Crystal & Space group & Method & Result & measured \\
\hline
CmSb$_{3}$O$_{9}$ & Cmcm & HSE06 hybrid DFT & theoretical least direct gap 3.34 eV; theoretical band gap with spin-orbit coupling 3.26 eV & - \\
Ca2 O6 Re1 Ti1 & P2$_1$/m, monoclinic & r2SCAN+U & theoretical least direct gap 1.40 eV; theoretical band gap with spin-orbit coupling 1.06 eV & - \\
LaIBr$_{2}$ & Cmcm & HSE06 hybrid DFT & theoretical least direct gap 3.32 eV; theoretical band gap with spin-orbit coupling 2.92 eV; theoretical least direct gap with spin-orbit coupling 3.21 eV & - \\
ordered MoSe$_{0.5}$S$_{1.5}$ & P3m1 & GW (G0W0 from r2SCAN) & theoretical least direct gap 1.55 eV; quasiparticle weight at valence top 0.75; quasiparticle weight at conduction bottom 0.74; theoretical band gap with spin-orbit coupling 1.10 eV; theoretical least direct gap with spin-orbit coupling 1.46 eV & MoSe0.5S1.5 (alloy, P63/mmc): optical gap 1.79 eV (1 layer, photoluminescence) \\
NaCaPuBr$_{6}$ & P-31c & HSE06 hybrid DFT & theoretical least direct gap 3.50 eV & - \\
CaAl$_{2}$O$_{4}$ (monocalcium aluminate) & P2$_{1}$/m & PBE0 & theoretical least direct gap 7.66 eV; density 3.64 g/cm³; energy above competing phases -1 meV/atom & CaAl2O4 (P21/c): density 2.98 g/cm³ \\
FrCu$_{3}$O$_{2}$ & P-3m1 & HSE06 hybrid DFT & theoretical least direct gap 2.75 eV; theoretical band gap with spin-orbit coupling 2.66 eV; theoretical least direct gap with spin-orbit coupling 2.71 eV & - \\
Tl$_{2}$SnAs$_{2}$O$_{6}$ & P-3m1 & HSE06 hybrid DFT & theoretical least direct gap 3.44 eV; theoretical band gap with spin-orbit coupling 3.27 eV; theoretical least direct gap with spin-orbit coupling 3.30 eV & - \\
Be$_{3}$Mn$_{4}$Ge$_{3}$O$_{12}$S & P-43n & HSE06 hybrid DFT & theoretical least direct gap 4.11 eV & - \\
C$_{16}$H$_{12}$BrN$_{3}$S & P-1 & HSE06 hybrid DFT & theoretical least direct gap 1.65 eV; theoretical band gap with spin-orbit coupling 1.60 eV & - \\
BiTaNb$_{2}$S$_{6}$ & P6$_{3}$22 & HSE06 hybrid DFT & theoretical least direct gap 0.34 eV; density 6.23 g/cm³; energy above competing phases -10 meV/atom & - \\
CaB2S4 & Cccm & HSE06 hybrid DFT & theoretical least direct gap 3.30 eV; theoretical band gap with spin-orbit coupling 3.26 eV & - \\